{"compound": "Li4B2O5", "space_group": "C2/c, No. 15", "method": "r2SCAN+rVV10", "G [GPa]": 38, "Young's modulus E [GPa]": 98}
{"compound": "Y3Co2Cu", "space_group": "P4/mmm, No. 123", "method": "r2SCAN", "G [GPa]": 42.4, "Young's modulus E [GPa]": 107, "Poisson's ratio": 0.26, "calculated density [g/cm³]": 6.21, "K [GPa]": 74.4, "elastic anisotropy index Aᵁ": 0.05}
{"compound": "CaPbTi2O6", "space_group": "Pmc21, No. 26", "method": "r2SCAN", "G [GPa]": 62, "Young's modulus E [GPa]": 162}
{"compound": "Mg3IrO6", "space_group": "R3, No. 146", "method": "r2SCAN", "G [GPa]": 82, "Young's modulus E [GPa]": 210}
{"compound": "zinc-blende aluminium phosphide", "space_group": "F-43m, No. 216", "method": "r2SCAN", "G [GPa]": 51.6, "Young's modulus E [GPa]": 130, "Poisson's ratio": 0.26, "calculated density [g/cm³]": 2.34, "K [GPa]": 90.3, "elastic anisotropy index Aᵁ": 0.51, "measured": "density 2.4 g/cm³ (cubic, 300 K), bulk modulus 95 GPa"}
{"compound": "Sr3Mg2Al7", "space_group": "R-3m, No. 166", "method": "r2SCAN", "G [GPa]": 39.3, "Young's modulus E [GPa]": 93.8, "Poisson's ratio": 0.19, "calculated density [g/cm³]": 3.00, "K [GPa]": 50.9, "elastic anisotropy index Aᵁ": 0.01}
{"compound": "C22H26F4I2N4O2", "space_group": "P-1", "method": "r2SCAN+rVV10", "G [GPa]": 6.4, "Young's modulus E [GPa]": 16.6, "Poisson's ratio": 0.30, "calculated density [g/cm³]": 2.01, "K [GPa]": 13.1, "elastic anisotropy index Aᵁ": 4.5}
{"compound": "HfMn2", "space_group": "P63/mmc", "method": "r2SCAN", "G [GPa]": 84.6, "Young's modulus E [GPa]": 191, "Poisson's ratio": 0.13, "calculated density [g/cm³]": 10.1, "K [GPa]": 85.2, "elastic anisotropy index Aᵁ": 0.01}
{"compound": "Y2ScInS6", "space_group": "R3, No. 146", "method": "r2SCAN", "G [GPa]": 26.6, "Young's modulus E [GPa]": 71.7, "Poisson's ratio": 0.35, "calculated density [g/cm³]": 3.75, "K [GPa]": 76.9, "elastic anisotropy index Aᵁ": 0.11}
{"compound": "MgVRu2", "space_group": "P4/mmm, No. 123", "method": "r2SCAN", "G [GPa]": 88.4, "Young's modulus E [GPa]": 228, "Poisson's ratio": 0.29, "calculated density [g/cm³]": 8.18, "K [GPa]": 176, "elastic anisotropy index Aᵁ": 0.20}
{"compound": "NiMnO2", "space_group": "R-3m, No. 166", "method": "r2SCAN+U", "G [GPa]": 86, "Young's modulus E [GPa]": 224}
{"compound": "Ba3GaO4F", "space_group": "I4/mcm, No. 140", "method": "r2SCAN", "G [GPa]": 39.8, "Young's modulus E [GPa]": 103, "Poisson's ratio": 0.29, "calculated density [g/cm³]": 6.12, "K [GPa]": 83.0, "elastic anisotropy index Aᵁ": 0.34}
{"compound": "TiMnAl2", "space_group": "P4/mmm, No. 123", "method": "r2SCAN", "G [GPa]": 71.3, "Young's modulus E [GPa]": 173, "Poisson's ratio": 0.21, "calculated density [g/cm³]": 4.36, "K [GPa]": 99.0, "elastic anisotropy index Aᵁ": 1.9}
{"compound": "ScRh6Ir", "space_group": "Fm-3m", "method": "r2SCAN", "G [GPa]": 144, "Young's modulus E [GPa]": 365, "Poisson's ratio": 0.26, "calculated density [g/cm³]": 12.5, "K [GPa]": 258, "elastic anisotropy index Aᵁ": 0.38}
{"compound": "BaNiSn2Ge", "space_group": "I4mm, No. 107", "method": "r2SCAN", "G [GPa]": 40.1, "Young's modulus E [GPa]": 100, "Poisson's ratio": 0.25, "calculated density [g/cm³]": 7.09, "K [GPa]": 66.8, "elastic anisotropy index Aᵁ": 0.02}
{"compound": "TaPt3", "space_group": "Pmmn, No. 59", "method": "r2SCAN", "G [GPa]": 97, "Young's modulus E [GPa]": 260}
{"compound": "MgPt2Al", "space_group": "P4/mmm, No. 123", "method": "r2SCAN", "G [GPa]": 80, "Young's modulus E [GPa]": 209}
{"compound": "ZrTiCu2Sn4", "space_group": "P4mm", "method": "r2SCAN", "G [GPa]": 42.3, "Young's modulus E [GPa]": 111, "Poisson's ratio": 0.31, "calculated density [g/cm³]": 7.95, "K [GPa]": 99.8, "elastic anisotropy index Aᵁ": 0.22}
{"compound": "titania", "space_group": "C2/m, No. 12", "method": "r2SCAN", "G [GPa]": 68.5, "Young's modulus E [GPa]": 181, "Poisson's ratio": 0.32, "calculated density [g/cm³]": 4.03, "K [GPa]": 158, "elastic anisotropy index Aᵁ": 3.0, "measured": "TiO2 (phase not stated): shear modulus 113 GPa (polycrystal, 298 K), Poisson's ratio 0.28 (polycrystal, 298 K); TiO2 (rutile, P42/mnm): Young's modulus 283 GPa (ceramic), bulk modulus 210 GPa; TiO2 (tetragonal): density 4.25 g/cm³ (theoretical (fully dense))"}
{"compound": "HP-clinoenstatite magnesium metasilicate", "method": "r2SCAN", "G [GPa]": 84.1, "Young's modulus E [GPa]": 205, "Poisson's ratio": 0.22, "calculated density [g/cm³]": 3.30, "K [GPa]": 112, "elastic anisotropy index Aᵁ": 0.72, "measured": "bulk modulus 104 GPa (clinoenstatite HP-C2/c, high-pressure phase); MgSiO3 (Ca-poor pyroxene): shear modulus 76 GPa; MgSiO3 (Pbca): Poisson's ratio 0.215 (295 K, Voigt-Reuss-Hill average of measured elastic constants); MgSiO3 (phase not stated): Young's modulus 90 GPa (ceramic), density 3.192 g/cm³ (298 K, monoclinic crystals)"}
{"compound": "Mg5Sn2", "space_group": "Ibam, No. 72", "method": "r2SCAN", "G [GPa]": 14.0, "Young's modulus E [GPa]": 38.3, "Poisson's ratio": 0.36, "calculated density [g/cm³]": 3.69, "K [GPa]": 46.4, "elastic anisotropy index Aᵁ": 0.52}
{"compound": "CrTiWO6", "space_group": "P42nm, No. 102", "method": "r2SCAN+U", "G [GPa]": 118, "Young's modulus E [GPa]": 305, "Poisson's ratio": 0.29, "calculated density [g/cm³]": 6.62, "K [GPa]": 241, "elastic anisotropy index Aᵁ": 1.2}
{"compound": "SrMo2O5(SeO3)2", "space_group": "P-1, No. 2", "method": "r2SCAN+rVV10", "G [GPa]": 26.4, "Young's modulus E [GPa]": 65.5, "Poisson's ratio": 0.24, "calculated density [g/cm³]": 4.40, "K [GPa]": 32.5, "elastic anisotropy index Aᵁ": 2.5}
{"compound": "Mg2PdF8", "space_group": "C2/m", "method": "r2SCAN", "G [GPa]": 31.9, "Young's modulus E [GPa]": 84.3, "Poisson's ratio": 0.32, "calculated density [g/cm³]": 4.01, "K [GPa]": 78.1, "elastic anisotropy index Aᵁ": 1.4}
{"compound": "zirconium", "space_group": "R-3m, No. 166", "method": "r2SCAN", "G [GPa]": 35.2, "Young's modulus E [GPa]": 93.7, "Poisson's ratio": 0.33, "calculated density [g/cm³]": 6.43, "K [GPa]": 92.6, "elastic anisotropy index Aᵁ": 0.24, "measured": "Zr (P63/mmc): Young's modulus 94.5 GPa, Poisson's ratio 0.35 (298 K, grade 702, commercial purity), density 6.44 g/cm³ (298 K), bulk modulus 89 GPa; Zr (hcp, P63/mmc): shear modulus 36 GPa (polycrystal, commercially pure grade 702, may contain Hf)"}
{"compound": "Rb3GaF6", "space_group": "P-1, No. 2", "method": "r2SCAN", "G [GPa]": 7.6, "Young's modulus E [GPa]": 21.4, "Poisson's ratio": 0.41, "calculated density [g/cm³]": 4.04, "K [GPa]": 38.1, "elastic anisotropy index Aᵁ": 7.9}
{"compound": "SnGe", "space_group": "P63mc, No. 186", "method": "r2SCAN", "G [GPa]": 36.3, "Young's modulus E [GPa]": 89.2, "Poisson's ratio": 0.23, "calculated density [g/cm³]": 5.53, "K [GPa]": 54.6, "elastic anisotropy index Aᵁ": 0.22}
{"compound": "Mg3ZnIn8S16", "space_group": "Pm, No. 6", "method": "r2SCAN+rVV10", "G [GPa]": 29, "Young's modulus E [GPa]": 78}
{"compound": "MnGa2Al6", "space_group": "P-62m, No. 189", "method": "r2SCAN", "G [GPa]": 34, "Young's modulus E [GPa]": 90}
{"compound": "CaLaFeSnO6", "space_group": "P21, No. 4", "method": "r2SCAN+U", "G [GPa]": 79, "Young's modulus E [GPa]": 206}
{"compound": "CaCu2F8", "space_group": "I422, No. 97", "method": "r2SCAN", "G [GPa]": 6.5, "Young's modulus E [GPa]": 18.6, "Poisson's ratio": 0.42, "calculated density [g/cm³]": 3.66, "K [GPa]": 38.4, "elastic anisotropy index Aᵁ": 19}
{"compound": "MgHfZr6", "space_group": "P4/mmm, No. 123", "method": "r2SCAN", "G [GPa]": 39.2, "Young's modulus E [GPa]": 102, "Poisson's ratio": 0.30, "calculated density [g/cm³]": 6.80, "K [GPa]": 85.9, "elastic anisotropy index Aᵁ": 1.0}